Calculated properties

ordered Mg0.8Cd0.2S (space group I-4) by HSEsol → computed minimum direct band gap 3.90 eV, ρ_calc 2.70 g/cm³, decomposition energy (negative if stable) 50 meV/atom
15% WS2-alloyed MoS2:P (N_P = 10^17.95 cm⁻³, T_growth = 650 °C, anion share = 0.67) by VASP (PBEsol with hybrid band edges) (remark: in holes, at the solubility limit) → log10 doping limit (cm⁻³) 15.81
(110) KAcPb2 surface (space group Fm-3m) by r2SCAN+rVV10 → γ_surf 0.5 J/m^2
rock-salt SrS (space group Fm-3m) by GGA-PBEsol (remark: without LO-TO splitting) → top zone-centre optical mode 186 cm^-1; vs measured: zone-centre TO phonon 194 cm⁻¹ (NaCl type)
LiLuCu2P2 (space group P-3m1) by r²SCAN → net spin moment 0.0 μ_B/atom
palladium dichloride (space group I4/m) by GGA-PBE → net spin moment 0.0 μ_B/atom
diplatinum silicide (space group I4/mmm) by the RPA on formation and cohesion (on PBEsol's orbitals) → formation energy E_f at the RPA level -0.68 eV/atom; vs measured: formation enthalpy -0.73719 eV/atom
zinc antimonate (space group P-31m) by HSE → computed minimum direct band gap 3.75 eV, ρ_calc 6.39 g/cm³, decomposition energy (negative if stable) 68 meV/atom; vs measured: ZnSb2O6 (P42/mnm): optical gap 3.38 eV (the weak onset of a forbidden direct transition, at an unstated temperature, from a Tauc plot, on a single crystal); ZnSb2O6 (tetragonal, C4 type, P42/mnm): density 6.75 g/cm³
RbCr2F6 (space group I-4m2) by r2SCAN+U → formation energy per atom -2.9 eV/atom
ordered InOI0.5Cl0.5 (space group Pmm2) by r2SCAN+rVV10 → formation energy per atom -1.5 eV/atom
Tm2AlSi2 (space group Immm), (010) surface by r²SCAN → γ_surf 1.3 J/m^2
LiGa3 (space group Pm-3m) by DFT-LDA → density of electronic states g(E) within roughly 0.2 eV on either side of the Fermi level 0.328 states/eV per atom, mean Fermi velocity ⟨vF⟩ 12.70 10⁵ m/s